First-principles data

| crystal | symmetry | expt. | method | result |
|---|---|---|---|---|
| monoclinic LuAlB2O6 | C2/c | - | HSE06 | bulk modulus calculated with the HSE06 hybrid functional 230 GPa; elastic shear modulus μ at the HSE06 level 151 GPa; modulus of elasticity (HSE06) 373 GPa |
| rhombohedral Sc3AlO6 | R-3 | - | HSE06 | bulk modulus calculated with the HSE06 hybrid functional 195 GPa; elastic shear modulus μ at the HSE06 level 98 GPa; modulus of elasticity (HSE06) 251 GPa |
| rhombohedral PrAlO3 (praseodymium aluminate) | R-3c | - | HSE06 | bulk modulus calculated with the HSE06 hybrid functional 204 GPa; elastic shear modulus μ at the HSE06 level 125 GPa; modulus of elasticity (HSE06) 311 GPa |
| monoclinic Mg3(BO3)(CO3)(OH) | C2 | - | HSE06 | bulk modulus calculated with the HSE06 hybrid functional 92 GPa; elastic shear modulus μ at the HSE06 level 52 GPa; modulus of elasticity (HSE06) 132 GPa; specific modulus of elasticity 46.5 GPa cm³/g |
| orthorhombic Hg2CdTe2Se | Imm2 | - | HSE06 | bulk modulus calculated with the HSE06 hybrid functional 43 GPa; elastic shear modulus μ at the HSE06 level 16 GPa; modulus of elasticity (HSE06) 42 GPa |
| calcite-type aluminum orthoborate | R-3c | bulk modulus = 207.2 GPa (synchrotron powder XRD in a diamond anvil cell at room temperature) | HSE06 | bulk modulus calculated with the HSE06 hybrid functional 226 GPa; elastic shear modulus μ at the HSE06 level 151 GPa; modulus of elasticity (HSE06) 370 GPa |